Within LDA, Ru2IrCo3Ni2 (Pmmm) (+1.5% biaxial strain in the (001) plane, other dimensions held) is found to have a net moment of 0.7 μB per atom.
Within HSE06, TiCr2AlC2 (P63/mmc) is found to have a net moment of 0.7 μB per atom.
CaBe2Ge2-type YIr2Si2 was studied in r2SCAN, where its net moment equals 0.0 μB per atom.
HfFeCoSi2 (I-4m2) was studied in r2SCAN, where its net moment equals 0.0 μB per atom.
ScGaWO6 (C2/c) was studied in r2SCAN, where its net moment equals 0.0 μB per atom.
BaGdCuTe3 (Cmcm) was studied in r2SCAN+rVV10, where its net moment equals 0.0 μB per atom.
Within r2SCAN, SmZn2Ge2 (I4/mmm) (using the SmAg2Ge2 cell parameters) is found to have a net moment of 1.2 μB per atom.
Cs2PtPa3O12 (R-3m) was studied in r2SCAN, where its net moment equals 0.0 μB per atom.
Within r2SCAN, Fe2Pd8Ru (C2/m) is found to have a net moment of 1.1 μB per atom.
V3CrMn (Cmcm) was studied in r2SCAN, where its net moment equals 0.0 μB per atom.
CaMg2VO4 (Cmmm) was studied in MS2 (remark: not the ground state), where its net moment equals 0.4 μB per atom.
Cs2Ta(O2)ClF4 (Cmc21) was studied in r2SCAN+rVV10, where its net moment equals 0.0 μB per atom.
double perovskite Ba2CoWO6 was studied in r2SCAN+D3, where its net moment equals 0.3 μB per atom. In experiments on Ba2CoWO6 (Fm-3m), the saturation moment per atom is 0.21 μB (in a saturating field, 1.6 K, pulsed-field magnetization).
CuP2S6 (C2/c) was studied in r2SCAN, where its net moment equals 0.0 μB per atom.
K2WBr4Cl2 (C2/m) was studied in r2SCAN+U+rVV10, where its net moment equals 0.0 μB per atom.
MgCu4Sn (F-43m) was studied in r2SCAN, where its net moment equals 0.0 μB per atom.
InVO(PO4) (P-1) was studied in r2SCAN+U, where its net moment equals 0.0 μB per atom.
FePt2Zn (Pmmm) (up-up-down spin configuration) was studied in PBEsol, where its net moment equals 0.3 μB per atom.
Within HSEsol, Ti2Nb3N5 (P-6m2) is found to have a net moment of 0.2 μB per atom.
C13H13CuKN2O3S (P-1) was studied in r2SCAN+rVV10, where its net moment equals 0.0 μB per atom.
NiNb2N4 (Fd-3m) was studied in r2SCAN, where its net moment equals 0.0 μB per atom.
CeCrF5 (C2/c) was studied in r2SCAN+U, where its net moment equals 0.7 μB per atom.
RhSiSb (C2/m) was studied in r2SCAN+rVV10, where its net moment equals 0.0 μB per atom.
Within r2SCAN+rVV10, KAgPaSe3 (Cmcm) is found to have a net moment of 0.0 μB per atom.
Within r2SCAN+rVV10, Tl2PaBr4F2 (C2/m) is found to have a net moment of 0.1 μB per atom.
Mn3Ni24Ge5 (P4/mmm) was studied in r2SCAN (remark: the magnetic order is undecided), where its net moment equals 0.6 μB per atom.
Within r2SCAN, TiVN (Pmn21) is found to have a net moment of 0.0 μB per atom.
Within r2SCAN+U, Li2MgMnSc2O6 (Fddd) is found to have a net moment of 0.0 μB per atom.
Within r2SCAN+SOC, EuMn2P2 (P-3m1) is found to have a net moment of 2.3 μB per atom.
Hf2Pt (I4/mmm) was studied in r2SCAN, where its net moment equals 0.0 μB per atom.
Ni2IrSe6 (C2/m) was studied in r2SCAN+rVV10, where its net moment equals 0.0 μB per atom.
YNb3O6 (P6322) was studied in r2SCAN, where its net moment equals 0.0 μB per atom.